formula	space group	case	method	remark	computed bandgap [eV]	measured
LaAuAl4Si2	No. 166	-	DFT (r2SCAN)	-	0.00	-
wurtzite boron nitride	-	-	GW (G0W0 from PBEsol)	-	6.74	BN (hexagonal, P63/mmc): band gap = 6.4 eV (approximate)
SnGeF8	No. 65	-	hybrid DFT (HSE06)	-	5.91	-
PtGeTe2Br2	No. 156	-	hybrid DFT (HSE06)	-	1.08	-
Pd2AuAg	C2/m	at 5 GPa	r2SCAN+SOC	-	0.00	-
AuInTe2	I-42d	-	HSE06 with spin-orbit coupling	-	0.00	-
cesium trichlorocobaltate(II)	No. 194	FM state	AM05	-	0.00	-
lithium tungsten oxide	No. 82	-	DFT (r2SCAN)	-	3.12	Li2WO4 (R-3): optical gap = 3.5 eV (indirect allowed Tauc fit, UV-Vis Kubelka-Munk Tauc plot)
KBaMg3As3	No. 59	-	hybrid DFT (HSE06)	-	1.15	-
Rb3(OH)3·2H2O	Pm	-	hybrid DFT (HSE06)	-	5.61	-
3C-carborundum	-	-	HSE06@PBE	-	2.27	band gap = 2.4 eV (beta)
WMoO6	No. 25	(001) in-plane biaxial strain of -1.5%	DFT (LDA)	doubtful: the gap is so narrow that the bands may be crossed or inverted	0.05	-
CdSn2CuO4	No. 99	at 3 gigapascals	optB88-vdW	-	0.00	-
Ba5H2Se3F10	No. 1	-	GW (G0W0 from HSE06)	-	3.46	-
CaTiN2	No. 194	-	hybrid DFT (HSE06)	-	1.08	-
zinc carbodiimide	No. 131	-	hybrid DFT (HSE06)	-	3.47	ZnCN2 (I-42d): band gap = 4.32 eV (indirect gap)
LiAuF2	No. 166	-	hybrid DFT (HSE06)	-	2.17	-
cesium monoxide	No. 162	-	r2SCAN+rVV10	-	0.62	Cs2O (R-3m): band gap = 2.0 eV
scandium orthoaluminate	No. 8	-	AM05	-	3.86	-
BiClF2	P-3m1	start: r²SCAN	GW (G0W0 from r2SCAN)	-	4.59	-
Sb4Se3Te3	-	isolated sheet	hybrid DFT (HSE06)	doubtful: a label or description may not fit the structure that was computed	0.78	-
Al4P3As	No. 160	-	DFT (r2SCAN)	-	1.66	-
Pb2SeS	No. 123	-	DFT (LDA)	-	0.00	PbS0.5Se0.5 (alloy, Fm-3m): band gap = 0.33 eV (300 K)
magnesia	No. 225	+2.25% shear deformation between [001] and [110]	GW (G0W0 from PBE)	-	7.06	unstrained MgO (rock salt, Fm-3m): band gap = 7.83 eV
cubic dicalcium silicide	-	-	DD-r2SCANH	-	1.18	Ca2Si (Pnma): band gap = 0.9 eV (298 K)
HgZnS2	No. 156	-	PBEsol+D3(BJ)	-	0.37	-
chalcopyrite BeGeAs2	-	-	hybrid DFT (HSE06)	-	1.29	-
zinc-blende InP	F-43m	+1.5% uniaxial strain along [001], other dimensions held	DFT (PBEsol)	-	0.46	unstrained InP (sphalerite, F-43m): band gap = 1.35 eV (at Γ)
Rb6CdO4	No. 186	-	DFT (r2SCAN)	-	1.90	-
In6GaSb7	No. 160	under biaxial strain of +1.6% in the (0001) plane, other dimensions fixed	DFT (PBE)	-	0.00	-
Sr2ZrTiO6	No. 25	-	hybrid DFT (HSE06)	-	4.05	-
MgZn2N2	P-3m1	-	HSE06+D3(BJ)	-	1.29	-